Formula & Symmetry & System & Theory & Remark & Result & measured \\
\hline
cubic MgO (100) grown on orthorhombic PbZrO$_{3}$ (001) & - & - & r2SCAN+rVV10 with HSE06 band edges & - & hole barrier from the film into the substrate -0.520 eV; electron barrier from the substrate into the film 2.64 eV & - \\
crystalline Nb$_{3}$ZrC$_{4}$ on amorphous ZrO$_{2}$, with 7 interfacial O atoms per nm² & - & - & DFT-r2SCAN & a learned potential made the glass; this method failed its lab check & EWF 3.929 eV & - \\
amorphous Sb39Ge22Se39 & - & - & r2SCAN+rVV10 & a learned potential made the glass & density d 5.29 g/cc & - \\
GaRuSc & P-62m & - & DFT-r2SCAN & - & interband part of Im ε(ω) at a photon energy of 0.5 eV 65; interband part of Im ε(ω) at a photon energy of 0.75 eV 59; interband part of Im ε(ω) at a photon energy of 1 eV 48; interband part of Im ε(ω) at a photon energy of 1.25 eV 29; interband part of Im ε(ω) at a photon energy of 1.5 eV 24; interband part of Im ε(ω) at a photon energy of 2 eV 23 & - \\
rhombohedral B$_{6}$P (10-11) with a cubic ScSb (100) overlayer & - & - & r2SCAN+rVV10 & this method failed a lab check: work of separation & work of separation 1.46 J/m^2 & - \\
tetragonal Fe2B & I4/mcm & dilute S solute & DFT-r2SCAN & it replaces B & dissolution energy at saturation 2.03 eV; ΔV 5.7 Å³ per solute atom & - \\
stibnite S$_{3}$Sb$_{2}$ & Pnma & +1% uniaxial strain parallel to [001] & PBEsol0 & - & theoretical bandgap energy 2.6 eV & unstrained S3Sb2 (orthorhombic stibnite, Pnma): band gap = 1.7 eV (single crystal, optical absorption) \\
Hf$_{5}$Sb$_{6}$Zr$_{5}$ & Amm2 & - & DFT-r2SCAN & - & number of 5p electrons per antimony atom in filled states 3.5; normalized first moment of the occupied Sb 5p projected density of states about E$_{F}$ -4.17 eV & - \\
BiScO3 & R3c & F on O's site, in the growth that favours it most & r2SCAN with HSE06 band edges & - & formation energy (E$_{F}$ = E$_{g}$/2) 0.09 eV & - \\
C$_{10}$H$_{9}$N & P2$_{1}$/c & - & DFT-HSE06 & - & theoretical minimum direct band gap 3.72 eV; theoretical band gap with SOC 3.69 eV & - \\
Cd(H$_{2}$PO$_{4}$)$_{2}$·2H$_{2}$O & P2$_{1}$/c & - & DFT-HSE06 & - & theoretical monolayer band gap 6.55 eV & - \\
Ba$_{3}$NdO$_{9}$Ru$_{2}$ & P6$_{3}$/m & - & DFT-r2SCAN & - & rms displacement of O along c at 298 K 0.108 Å; O RMS displacement ⊥ c at 298 K 0.107 Å & - \\
rutile O$_{2}$Sn & - & Ni hopping between interstitial positions, +2 charge state, unpaired electrons: 2 & DFT-HSE06 & By the program's test, r2SCAN's top is a crossing of two electronic states, and not a smooth saddle; this method missed its lab check & E$_{mig}$ for diffusion along [0 0 1] 0.80 eV & - \\
D03 Fe$_{3}$Ga & Fm-3m & - & BLYP & - & atomic volume 13 Å³/atom & Fe3Ga (Pm-3m): volume = 12.67 Å³/atom (diffraction) \\
Sc2ZrNi3Al3 & Amm2 & - & DFT-r2SCAN & - & stiffness matrix element C$_{44}$ 63.6 GPa; stiffness matrix element C$_{55}$ 86.3 GPa; stiffness matrix element C$_{66}$ 82.8 GPa & - \\
CsKMoF6 & P-31c & - & r2SCAN+U & - & electric field gradient V$_{zz}$ at F 7.53 ×10²¹ V/m²; quadrupole asymmetry parameter for fluorine 0.45 & - \\